DFT results

| Formula | Symmetry | System | Theory | Remark | Result | observed |
|---|---|---|---|---|---|---|
| Li3La2NpSe6 | C2/m, no. 12 | - | r2SCAN+rVV10 | - | hole effective mass at 12° from the a axis 4.8 m_e; effective mass of holes in the b direction 8.2 m_e; effective mass of holes at 12° to the ab-plane normal 12 m_e | - |
| Ba7Sn(BO3)6 | R-3, no. 148 | - | DFT-r2SCAN | - | second-order elastic constant C11 97.7 GPa; second-order elastic constant C12 36.6 GPa; second-order elastic constant C13 57.1 GPa; second-order elastic constant C33 141 GPa; second-order elastic constant C44 31.6 GPa; second-order elastic constant C14 -2.7 GPa | - |
| CaSnGe | P3m1 | - | DFT-r2SCAN | - | interband part of Im ε(ω) at a photon energy of 0.5 eV 0.63; interband part of Im ε(ω) at a photon energy of 0.75 eV 5.0; interband part of Im ε(ω) at a photon energy of 1 eV 6.9; interband part of Im ε(ω) at a photon energy of 1.25 eV 9.8; interband part of Im ε(ω) at a photon energy of 1.5 eV 8.9; interband part of Im ε(ω) at a photon energy of 2 eV 14 | - |
| TiMoN2 | Pnnm, no. 58 | - | DFT-PBEsol | - | lowest optical-branch frequency at the BZ center (negative for an imaginary mode) 161.3 cm-1 | - |
| YBiOS2 | P4/nmm, no. 129 | - | vdW-DF3-opt2 | - | D_calc 5.89 g/cc; E_hull (compound itself excluded from the hull) 63 meV per atom | - |
| CuAg | P-6m2, no. 187 | - | EAM (force field) | - | lowest optical-branch frequency at the BZ center (negative for an imaginary mode) 91.72 cm-1 | - |
| Tl2SeO4 | Pnma, no. 62 | - | DFT-PBEsol | it relaxed far from the starting structure | elastic stiffness coefficient c33 35.2 GPa; elastic stiffness coefficient c44 4.7 GPa; elastic stiffness coefficient c66 6.3 GPa | - |
| Sn2SSe3 | Pmn21 | sheet, 1 layer | r2SCAN+D3(BJ) | - | cleavage energy 0.28 J m-2 | - |
| RbTi2(PO4)3 | R-3c, no. 167 | - | BLYP | - | elastic stiffness coefficient c33 208 GPa; elastic stiffness coefficient c44 73.1 GPa; elastic stiffness coefficient c66 48.9 GPa | - |
| NaMgZnF6 | P42nm | - | DFT-r2SCAN | - | Zn atomic magnetic moment μ(Zn) 0.27 Bohr magnetons | - |
| BaBiScHfS6 | Pc, no. 7 | - | HSEsol | - | clamped-ion dielectric permittivity ε(∞) 8.22; lowest optical phonon frequency at Γ 38 cm-1; highest Γ-point phonon frequency including LO–TO splitting 404 cm-1 | - |
| ZnScGaO4 | R3m, no. 160 | positive charge carriers (holes) | HSE06 + SOC | - | (PF/τ)_max (300 K) 13 ×10¹⁰ W/(m K² s); (PF/τ)_max (600 K) 31 ×10¹⁰ W/(m K² s); (PF/τ)_max (900 K) 48 ×10¹⁰ W/(m K² s) | - |
| Mg2BiSbO6 | R-3, no. 148 | - | DFT-HSE06 | without LO-TO splitting | maximum zone-center phonon frequency (no LO-TO splitting) 714 cm-1 | - |
| GeS2 | I-42d, no. 122 | Ru atom occupying a Ge lattice site, substitution level 1/10 | r2SCANh | - | theoretical largest energy gap near the Fermi level 1.384 eV; theoretical gap between the highest occupied and lowest unoccupied levels 1.384 eV | undoped GeS2 (phase not stated): band gap 3.4 eV |
| LiCe(CN2)2 | P2_1/m, no. 11 | - | DFT-r2SCAN | - | average Bader charge of Li 0.89 e; average Bader charge of Ce 2.15 e; average Bader charge of C 1.73 e; average Bader charge of N -1.62 e | - |
| CrIr5(001) | C2/m, no. 12 | slab: large | RPBE | - | energy of hydrogen adsorption with the revised Perdew–Burke–Ernzerhof (RPBE) functional -0.515 eV | - |
| C7H5FO3 | P2_1/c, no. 14 | - | r2SCAN+rVV10 | - | H–O nearest-neighbor distance 1.00 Å; C–H nearest-neighbor distance 1.08 Å; C–O nearest-neighbor distance 1.25 Å; C–F nearest-neighbor distance 1.34 Å; d_NN(C–C) 1.37 Å | - |
| LaFe4Al8 | P1, no. 1 | j: 0.76, double counting: fixed, kelvin: 600 | PBEsol+DMFT at 600 K with J = 0.76 eV and a fixed double counting | - | relative DMFT spectral weight of the magnetic ions at the poorer gap edge (taken as 0 for no gap or a gap set by a wide band) 0.00 % | - |
| NH4WCl6 | C2/c, no. 15 | - | r2SCAN+U+rVV10 shifted to the HSE06 gap | - | theoretical excess of the optical onset over the energy gap 0.15 eV; E_onset (direct absorption, α = 10/μm) 2.52 eV; direct-transition absorption coefficient α(589 nm) 0.41 per μm; theoretical maximum power conversion efficiency of a 0.5 μm thick solar cell from direct absorption 20.3 % | - |
| D88 Ti5Si3 | - | - | DFT-r2SCAN | - | mean phonon frequency ⟨ω⟩ for Ti atoms 240 cm-1; mean phonon frequency ⟨ω⟩ for Si atoms 316 cm-1 | - |
| SbSeI | C2/m, no. 12 | - | rVV10 | - | V/N 33.6 Å^3/atom | SbSeI (Pnma): volume 31.15 Å³/atom (diffraction) |
| LiNbO3-type MgTiO3(11-20) | - | slab thickness = 7.6 Å | DFT-HSE06 | - | surface electron affinity 3.25 eV | - |
| Mg3HfNi8 | R3m | - | DFT-r2SCAN | - | width of the hyperbolic frequency range 0.00 eV; average interband ε₂ between 800 and 2500 nm 48 | - |
| Bi2(SeO3)2(SeO4) | C2/c, no. 15 | C atom occupying an O lattice site, 8f site at (0.02, 0.23, 0.93), in equilibrium with the host's decomposition products | r2SCAN with HSE06 band edges | further charges may be stable | defect formation energy with E_F halfway between the VBM and CBM 6.17 eV | - |